Q: What does DFT (r2SCAN) give for BaCaGaGe [Amm2]?
A: The bulk modulus B0 is 32 GPa.

Q: What does DFT (r2SCAN) give for OsHfGe [P6̄2m, hexagonal]?
A: The bulk modulus B0 is 223 GPa.

Task: estimate the DFT (r2SCAN) result for manganese gallium oxide (MnGa₂O₄) [Imma, orthorhombic].
Answer: bulk modulus B0 194 GPa

Task: estimate the DFT-PBEsol result for Cd₃Y₂Si₂ [C2/m, monoclinic] (on the lattice of Y2Al3Si2).
Answer: bulk modulus B0 127 GPa

Q: What does DFT (r2SCAN) give for MnPd6Ge [P4/mmm]?
A: The bulk modulus B0 is 168 GPa.

Task: estimate the r²SCAN+rVV10 result for BaSrMgAsP [Cmc21].
Answer: bulk modulus B0 44 GPa

Task: estimate the DFT (r2SCAN) result for Ir₂Ru₃Ca₂B₄ [Fmmm, orthorhombic].
Answer: bulk modulus B0 178 GPa

Q: What does DFT (r2SCAN) give for V₄Ag₃O₁₂ [C2, monoclinic]?
A: The bulk modulus B0 is 54 GPa.

Q: What does DFT (r2SCAN) give for VCoNi2 [Amm2]?
A: The bulk modulus B0 is 220 GPa.

Task: estimate the r²SCAN+rVV10 result for C8H10KNO6S [P-1].
Answer: bulk modulus B0 19 GPa

Q: What does DFT (r2SCAN) give for Ir₂CaB₂ [Fddd, orthorhombic]?
A: The bulk modulus B0 is 188 GPa.

Task: estimate the DFT (r2SCAN) result for Nb₂Ba₃O₇ [I4/mmm, tetragonal].
Answer: bulk modulus B0 142 GPa

Task: estimate the DFT (r2SCAN) result for SnZn₄La₅ [P4/mmm, tetragonal].
Answer: bulk modulus B0 50 GPa

Q: What does DFT (r2SCAN) give for In₅Mg₆Sb [P2/m, monoclinic]?
A: The bulk modulus B0 is 47 GPa.

Q: What does DFT (r2SCAN) give for PtHfGe [Pnma, orthorhombic]?
A: The bulk modulus B0 is 190 GPa.

Measurements on WB (I41/amd) find a bulk modulus of 381 GPa (powder, radial X-ray diffraction in a diamond anvil cell to 36 GPa).
Q: What does AM05 give for α-tungsten monoboride?
A: The bulk modulus B0 is 368 GPa.

Q: What does DFT (r2SCAN) give for Sn₁₅MoGe₃₁Si₁₆N [P1, triclinic]?
A: The bulk modulus B0 is 68 GPa.

Q: What does DFT-PBEsol give for Al₂Ga₂Li₅ [P3̄m1, trigonal]?
A: The bulk modulus B0 is 45 GPa.

Task: estimate the DFT (r2SCAN) result for Au₄LaCa [Imm2, orthorhombic].
Answer: bulk modulus B0 79 GPa

Task: estimate the DFT (r2SCAN) result for WTaZr [Imma, orthorhombic].
Answer: bulk modulus B0 189 GPa

Task: estimate the DFT (r2SCAN) result for Y3ScMg4 [P4/mmm].
Answer: bulk modulus B0 46 GPa

Task: estimate the r²SCAN+rVV10 result for CaBa₄Se₅ [R3̄m, rhombohedral].
Answer: bulk modulus B0 43 GPa

Q: What does MACE-MPA-0 (machine-learned potential) give for CaBiSe2Br [C2/m]?
A: The bulk modulus B0 is 21 GPa.

Q: What does DFT (r2SCAN) give for Pt₄CoFe₂Mn [P4/mmm, tetragonal]?
A: The bulk modulus B0 is 208 GPa.